Compound  Symmetry  Case  Functional  Remark  Result  measured
InAlP2  P-4m2  -  DFT (PBE)  -  calculated VBM–CBM gap 1.58 eV  Al0.5In0.5P (alloy, F-43m): smallest direct gap = 2.61 eV (film, 6e+17 carriers per cm³, p-type cladding layer in laser structure, photoreflectance)
SrBiAlO4  Cm  -  r2SCAN meta-GGA  -  max. k_t² 30.5 %; maximum longitudinal piezoelectric stress coefficient 4.83 C/m2; largest thin-film transverse piezoelectric coefficient e31,f 11.26 C/m2; maximum energy harvesting figure of merit e31,f²/ε 125.0 GPa; dh 20.4 pC/N; largest squared coupling factor of the thickness-shear mode 83.2 %  -
(010)-oriented Be3ZnSTeSe2 surface  Cm  7.6-Å-thick slab  DFT-LDA  doubtful: it includes the strain energy of another functional's geometry  surface formation energy 0.96 J/m²  -
GeBiSbTe4  R3m  sheet, 2 layers  HSE06@PBE  doubtful  valence band maximum below the vacuum level 4.85 eV  -
bcc elemental sodium  -  under 4 GPa pressure  WC  -  average volume per atom 27.3 Å³ per atom  Na (Im-3m) at ambient pressure: volume = 39.49 Å³/atom (293 K, diffraction)
WPtGe2  Fm-3m  -  DFT (PBEsol)  -  resistivity ρ at 300 K 13.6 μΩ cm  -
LiMnFeO4  Cm  -  r2SCAN+U  -  ΔEf -1.91 eV per atom  -
RbPd2Sb2  I4/mmm  -  r2SCAN meta-GGA  -  average volume per atom 28.0 Å³ per atom  -
BaPbZr2O6  Pmm2  -  DFT-LDA  -  static dielectric constant 64.9  -
HgAlGaS4  I-4  -  DFT-LDA  -  reciprocal of the direction-averaged inverse hole effective mass 0.390 m0; arithmetic mean of the Voigt and Reuss shear moduli 24.29 GPa; Hill Young's modulus EH 61.91 GPa; elastic stiffness coefficient c11 65.89 GPa; elastic stiffness coefficient c12 31.40 GPa; elastic stiffness coefficient c13 38.16 GPa  -
RbAuBr2  I4/mcm  -  r2SCAN+rVV10  -  average volume per atom 33.0 Å³ per atom  -
L12 LaTl3  -  -  DFT (PBEsol)  -  ΔEf -0.40 eV per atom  formation enthalpy = -43.27 kcal/mol (AuCu3 type, 298 K, DTA)
LiBiO2  Ibam  -  r2SCANh  -  ΔEf -1.57 eV per atom  -
zinc-blende ZnS  F-43m  -  DFT (PBEsol)  -  average volume per atom 19.2 Å³ per atom  volume = 19.09 Å³/atom (diffraction)
NaLi2Sb  Fm-3m  -  HSE06 hybrid DFT  -  calculated direct band gap 2.47 eV  -
Sn2ClF7  P-4m2  -  r2SCAN+rVV10  -  bulk modulus 31 GPa  -